Computed values

Rh2Pt8Ag (C2/m) by r2SCAN → magnetic moment 0.38 μB per atom
Fe13La3B2 (P6/mmm, #191) by r2SCAN → magnetic moment 1.62 μB per atom
Cu2MgHfO4 (P2/m) by r2SCAN → magnetic moment 0.00 μB per atom
TlCu7S (P4/nmm, #129) by r²SCAN+rVV10 → magnetic moment 0.00 μB per atom
KTlReBr6 (P-31c) by r²SCAN+rVV10 → magnetic moment 0.00 μB per atom
Pt4Ru2Ni3 (C2/m, #12) by r2SCAN → magnetic moment 0.52 μB per atom
CeCuSn (P63mc) by r2SCAN → magnetic moment 0.00 μB per atom; vs measured: saturation moment per atom = 0.3333 μB (in a saturating field, 5 K, VSM magnetisation at 80 kOe)
La2HoO4Cl (P4/mmm, #123) by HSE06 → magnetic moment 0.50 μB per atom
WF5 (C2/c) by r²SCAN+U+rVV10 → magnetic moment 0.17 μB per atom
VPdCu (P4/nmm) by r2SCAN → magnetic moment 0.19 μB per atom
ilmenite-type MnNaCl3 by r²SCAN+U → magnetic moment 0.00 μB per atom
NpIn2SbO8 (Cmmm, #65) by r2SCAN → magnetic moment 0.00 μB per atom
Al2Co (Fm-3m, #225), on the lattice of PtAl2 by LDA → magnetic moment 0.00 μB per atom
C16H14Br2CuN2O4 (C2/c, #15) by r²SCAN+rVV10 → magnetic moment 0.03 μB per atom
Ru6ThY2 (C2/c, #15) by PBEsol → magnetic moment 0.00 μB per atom
AlFeLi4O6 (C2, #5) by r²SCAN+U → magnetic moment 0.00 μB per atom
CuIrTiHf (F-43m, #216) by r2SCAN → magnetic moment 0.02 μB per atom
Ga2CoFeRe2Mo2 (P-4m2, #115) by vdW-DF-cx → magnetic moment 0.07 μB per atom
Cr2KCs2Cl7 (I4/mmm, #139) by r²SCAN+U+rVV10 → magnetic moment 0.67 μB per atom
CuCoTi4 (P4/mmm, #123), +1% biaxial strain in the (110) plane by AM05 → magnetic moment 0.03 μB per atom
Pt8V (I4/mmm, #139) by r2SCAN → magnetic moment 0.00 μB per atom
VTiZrS6 (P3m1, #156), on the lattice of ZrTiSnS6 by LDA → magnetic moment 0.11 μB per atom
Ag2Mn (C2/m, #12), +1.5% biaxial strain in the (010) plane by BLYP → magnetic moment 0.00 μB per atom
Ti2Te3 (P-1) by r²SCAN+rVV10 → magnetic moment 0.00 μB per atom